Calculated properties

crystal	space group	system	measured	theory	remark	result
celsian (barium aluminosilicate)	-	-	static permittivity 6.5 (celsian, ceramic)	HSE06	-	static dielectric constant 7.4
CsICl₂ (cesium dichloroiodide)	R3̄m	-	density 3.86 g/cm³	r²SCAN	-	density 3.79 g/cm³; cohesive energy 2.45 eV/atom
alpha-zirconium nitride iodide	Pmmn	-	-	r2SCAN+rVV10	-	calculated least direct gap 1.66 eV
rock-salt ScSb	Fm-3m	-	volume 24.87 Å³/atom (diffraction)	PET-OMat-S (machine-learned potential)	-	volume 25.6 Å³ per atom
BaSrTi₂O₆ (BST50)	P4/mmm	ε_biax = -1.5% in the (110) plane, all other strains zero	-	r²SCAN	doubtful	hole mass (harmonic mean over directions) 1.162 m_e
TaMoO₄	I4₁md	-	-	a study of an altermagnet's splitting in HSE06 (with r2SCAN's k-mesh correction)	-	mean altermagnetic splitting in HSE06 0.109 eV
MnF3	P6/m	-	MnF3 (C2/c): Curie-Weiss temperature 8 K (Curie-Weiss fit 90 to 290 K, magnetic susceptibility)	r2SCAN+U fit to orders	-	magnon bandwidth by the fit to orders 58 meV; Curie-Weiss temperature by the fit to orders 264 K; spin-wave stiffness by the fit to orders 67 meV Å²
brownmillerite Sr₂Fe₂O₅	Ima2	-	-	GGA-PBE	-	density 4.92 g/cm³; energy above competing phases -20 meV/atom; cohesive energy 5.23 eV/atom
double perovskite Cs₂BiInBr₆	-	-	-	vdW-DF-cx	-	formation energy -1.21 eV per atom
VMo₄GeB₂	I4/mcm	spin polarization neglected	-	r²SCAN	-	density 8.79 g/cm³; cohesive energy 5.89 eV/atom; states at Fermi level 0.55 per eV per atom
W₇Ti	P4̄m2	-	-	GGA-PBEsol	-	resistivity from phonons at 300 K (in the basal plane) 31.33 μΩ cm; resistivity from phonons at 300 K (along c) 35.89 μΩ cm; electron-phonon coupling constant λ 0.479; electrons' mean free path at 300 K 5.162 nm
(NO₂)AgF₄	I4/m	-	-	r2SCAN+rVV10	-	magnetic moment 0.00 μB per atom
CsScW₂O₈	P3̄m1	-	-	r2SCAN+rVV10	-	density 4.81 g/cm³; cohesive energy 6.42 eV/atom
NaRh2H6	P-6m2	-	-	r²SCAN	-	density 3.60 g/cm³; energy above competing phases 196 meV/atom; cohesive energy 2.88 eV/atom; states at Fermi level 0.32 per eV per atom
Pt3C2O2	P-31m	wavelength: 1064, thickness: 10	-	GGA-PBEsol	-	least plasma energy over polarisations 0.03 eV; ratio of the second-greatest to the greatest of the three principal plasma energies 1; reflectance at 1064 nm 67 %; plasmonic quality −ε1/ε2 at 1064 nm 1.07; lightness L* 67; redness a* 4
VTaCN	P-6m2	-	-	SevenNet-0 (machine-learned potential)	without LO-TO splitting	highest zone-center phonon 478 cm⁻¹
TiTcCo	Ima2	-	-	r²SCAN	-	density 8.43 g/cm³; cohesive energy 5.41 eV/atom; states at Fermi level 0.876 per eV per atom
GeCl₂ (germanium dichloride)	P4₂/mnm	-	-	rev-vdW-DF2	-	volume 26.4 Å³ per atom
CuPtTe₂Cl	P3m1	-	-	r2SCAN+rVV10	-	exfoliation energy 21.5 meV/Å²
half-Heusler ZrCoBi	-	-	-	PET-OMat-S (machine-learned potential)	-	volume 20.1 Å³ per atom
SrAg2S2	I41/amd	-	-	HSE06	-	calculated band gap 2.96 eV
Ge (germanium)	-	-	longitudinal speed of sound 5400 m/s, transverse speed of sound 3.2 km/s (cubic), Debye temperature 373 K (compiled low-temperature limit)	GFN1-xTB (tight binding)	-	longitudinal speed of sound in a polycrystal 4.768 km/s; transverse speed of sound in a polycrystal 2.550 km/s; elastic Debye temperature 292.4 K
ordered Cd₀.₅Zn₀.₅S	P3m1	-	-	GGA-PBEsol	-	calculated smallest direct gap 1.298 eV
MgRh₂Bi	Fm3̄m	-	-	r²SCAN	-	density 10.78 g/cm³; cohesive energy 4.00 eV/atom; states at Fermi level 0.40 per eV per atom
CoCuAl3	P3m1	-	-	r²SCAN	-	resistivity times mean free path, ρλ (in the basal plane) 13.21 10⁻¹⁶ Ω m²; resistivity times mean free path, ρλ (along c) 24.84 10⁻¹⁶ Ω m²; Poisson's ratio (Hill average) 0.221; longitudinal speed of sound in a polycrystal 7.317 km/s; transverse speed of sound in a polycrystal 4.381 km/s; elastic Debye temperature 600.8 K
Ta₂VN₃	P6̄2m	-	-	GGA-PBEsol	-	calculated band gap 0.00 eV
NaLaCu₂Sb₂	P6̄m2	-	-	r2SCAN with the coupling to phonons	-	Sommerfeld coefficient γ in r2SCAN 3.15 mJ/(mol K²)
LiSr2ScSi2	Pmc21	-	-	r²SCAN	-	formation energy -0.54 eV per atom
CaCO₃ (calcium carbonate)	Ama2	-	CaCO3 (phase not stated): formation enthalpy -1207.1 kJ/mol (298 K, polymorph not named, listed separately from calcite)	PBE0	-	formation energy -2.31 eV per atom
fluorite-type niobium dihydride	-	-	volume 7.92 Å³/atom (diffraction)	r²SCAN	-	volume 7.8 Å³ per atom
CdZnO2	R3m	-	-	LDA	-	volume 13.2 Å³ per atom
MgMnBr₆	R3	-	-	r2SCAN+rVV10	-	volume 27.3 Å³ per atom